Computed values

1. monoclinic Cl₈NaRb₂U (P2/m): r2SCAN+U local magnetic moment on U 1.11 μB
2. rhombohedral AuFK₂ (R3̄m): r2SCAN volume per atom 26 Å³ per atom
3. Sn3Ge (I-42d), temperature: 300: Boltzmann equation in r2SCAN average phonon broadening relative to mode frequency at 300 K from the BTE with the r2SCAN functional 0.73 %, fraction of the phonon thermal conductivity carried by interband tunneling at 300 K (r2SCAN BTE) 0.96 %
4. orthorhombic LiBr·H₂O (Cmcm): r2SCAN formation energy -1.4 eV/atom [experimental value: formation enthalpy = -662.4 kJ/mol for LiH2BrO (powder, 298.15 K, National Bureau of Standards evaluation of thermochemical measurements)]
5. monoclinic B₁₂H₁₂Hg (C2/c): r2SCAN electron effective mass along b 0.83 m_0, electron effective mass in a direction tilted 8 degrees from the a axis 2.6 m_0, me* (8° from c*) 5.4 m_0
6. W9Ru2PtC8 (P-6m2): r2SCAN, for its lowest face surface energy 1.89 J/m2, work function 4.78 eV
7. K2U(BO3)2 (R-3m): HSE06 max. abs. magnetic moment per U atom (within atomic spheres) 1.68 μB
8. orthorhombic C₂KRb (Pnma): r2SCAN average QTAIM charge of Rb 0.81 e, average QTAIM charge of K 0.80 e, average QTAIM charge of C -0.81 e
9. orthorhombic CdHgMgTe₄Zn (Pmm2): HSE12s calculated electronic band gap 1.5 eV
10. Sr2MgReO6 (I4/m): r2SCAN magnitude of ms(Re) with SOC 0.44 μB, net spin magnetisation including spin-orbit coupling 0.96 μB per formula unit
11. CuAlCr4Te8 (F-43m), at 600 K: r2SCAN+rVV10 κ_lat 4.3 W m⁻¹ K⁻¹, phonon thermal conductivity of the isotopically pure crystal 4.4 W m⁻¹ K⁻¹, lattice thermal conductivity including grain-boundary scattering (100 nm grains) 2.4 W m⁻¹ K⁻¹, lattice contribution to the thermal diffusivity 2.7 mm²/s, volumetric heat capacity at constant volume 1.58 MJ/(m³ K), heat-capacity-weighted anharmonic linewidth-to-frequency ratio in percent 3.5
12. hilgardite-1A (Ca₂B₅O₉Cl·H₂O): r2SCAN (remark: signs depend on the cell's orientation) SHG coefficient d33 -0.95 pm/V, SHG coefficient d22 0.92 pm/V, SHG coefficient d31 0.80 pm/V, SHG coefficient d13 -0.77 pm/V, SHG coefficient d11 0.69 pm/V, SHG coefficient d16 -0.32 pm/V
13. P6₃/mmc MoSe₂(0001)/P4̄m2 AlGaAs₂(112) [zincblende (110)] heterojunction: r2SCAN+rVV10 with HSE06 band edges valence band offset (MoSe₂ relative to AlGaAs₂) 0.19 eV, conduction band offset (MoSe₂ relative to AlGaAs₂) -0.16 eV
14. tetragonal AsSb₂Y₃ (I4/mmm): r2SCAN+rVV10 EF-referenced center of mass of the occupied As 4s partial DOS -10.44 eV, 4p orbital population per As atom (occupied states) 4.0, EF-referenced center of mass of the occupied As 4p partial DOS -2.35 eV
15. trigonal Br₆Fr₂Pu (P3̄m1): r2SCAN+rVV10 me* along c 8.1 m_0
16. tetragonal Cu₂GaMg (P4/mmm): SOGGA lowest zone-centre optic mode frequency (negative when imaginary) 94.16 cm-1
17. PbCu(SO4)(OH)2 (P21/m): r2SCAN+rVV10 shifted to the HSE06 gap principal refractive index at 589 nm (33° from a) 1.76, refractive index along the b axis at 589 nm 1.79, refractive index at 18° from [001] at a wavelength of 589 nm 1.79 [experimental value: refractive index = 1.83 (linarite, at 589 nm, birefringent, single value)]
18. tetragonal H₄KPt₂Rb₃ (P4̄m2), uniaxial [100] strain of -2.4%: AM05 ΔE vs. the undeformed cell 1.325 meV atom⁻¹, tension-positive uniaxial stress -0.630 GPa
19. CaLa2Cu4Si4 (Immm): r2SCAN interband ε2 at 3 eV 11, interband ε2 at 5 eV 8.2
20. monoclinic BeS₂Zn (Cm): r2SCAN axial strain εa (%) at a volume strain of 1% 0.33, percent change in lattice parameter b per 1% change in volume 0.36, percentage lattice strain Δc/c at 1% volume dilatation 0.31
21. tetragonal AgPd₆V (P4/mmm): r2SCAN (remark: metallic, and in good metals electrons carry most of the heat) bulk-to-shear modulus ratio 3.02, longitudinal speed of sound 4.72 km s⁻¹, transverse acoustic velocity 2.26 km s⁻¹, average sound velocity 2.54 km s⁻¹, Debye temperature (ΘD) 307 K, minimum phonon thermal conductivity 0.85 W m⁻¹ K⁻¹
22. SnSbF6 (Fm-3m): r2SCAN ε1 at 633 nm 1.4, imaginary part of the dielectric constant at a wavelength of 633 nm 0.11
23. β-protactinium trihydride: r2SCAN EFG Vzz (H) -0.19 ×10²¹ V/m², (Vxx − Vyy)/Vzz at the H site 0.27, size of the H NMR quadrupolar coupling CQ 0.013 MHz, highest-frequency H NQR line 0.010 MHz
24. hexagonal C₂CrSc (P6₃/mmc): r2SCAN shear elastic modulus 140 GPa, E-modulus 336 GPa, Poisson ratio 0.21, theoretical density 4.83 g/cm³, bulk modulus of elasticity 190 GPa, A^U 0.10
25. monoclinic GaKO₈Ti₃ (P2/m): r2SCAN theoretical density 4.20 g/cm³, signed distance to the hull of all other phases (positive above) 28 meV atom⁻¹, cohesive energy 6.07 eV/atom
26. Ag2CdSiTe4 (I-42m), Al on Si's site, in the growth that favours it most: r2SCAN+rVV10 with HSE06 band edges formation energy ΔEf with the Fermi level at the center of the bandgap 0.16 eV
27. cubic SnZnZr₆ (Pm3̄): r2SCAN (remark: metallic, and in good metals electrons carry most of the heat) κe (Wiedemann–Franz, 300 K) 10 W m⁻¹ K⁻¹, bulk-to-shear modulus ratio 1.86, longitudinal speed of sound 4.99 km s⁻¹, transverse acoustic velocity 2.79 km s⁻¹, average sound velocity 3.11 km s⁻¹, Debye temperature (ΘD) 333 K, minimum phonon thermal conductivity 0.76 W m⁻¹ K⁻¹
28. BiOI monolayer/Nb₂CS₂ interface: r2SCAN+rVV10 with HSE06 band edges (remark: this method failed a lab check: a barrier's change between two contacts, against spectra) ΦBp 1.17 eV
29. film of I4₁/amd Sn(100) on Pnma GeS(100): r2SCAN+rVV10 (remark: this method failed a lab check: work of separation) interfacial work of separation 0.48 J/m2
30. tetragonal CuFe₂Ni (P4mm): r2SCAN size of the Cu NMR quadrupolar coupling CQ 2.07 MHz, highest-frequency Cu NQR line 1.04 MHz
31. tetragonal copper(II) tantalate (P4₂/mnm), Cu 2p level, reference: copper, in space group 225: r2SCAN (remark: Divalent Cu's line probably comes out about 1.5 eV too low, so even the shift's sign may be wrong) core-level shift in the initial-state approximation -0.34 eV
32. Ag9BS6 (P1): HSE06 calculated direct band gap 1.23 eV, calculated electronic band gap Eg with SOC included 1.17 eV